Computed values

At the TPSS level, face-centered cubic Rh (-1% biaxial strain in the (110) plane) shows a volume of 13.6 Å³ per atom. As measured, unstrained Rh (Fm-3m) has a volume of 13.75 Å³/atom (diffraction). At the SevenNet-0 (machine-learned potential) level, Ti6O (P-31c) (+1.2% biaxial strain in the (10-10) plane) shows a volume of 15.4 Å³ per atom. In the lab, unstrained Ti6O (P-31c) shows a volume of 15.49 Å³/atom (diffraction). According to HSE, MnFe8Ni3 (Pmmm) (at 10 GPa) has a volume of 11.6 Å³ per atom. According to r²SCAN+D3(BJ)-ATM, La4Sc2O9 (P-3m1) has a volume of 14.6 Å³ per atom.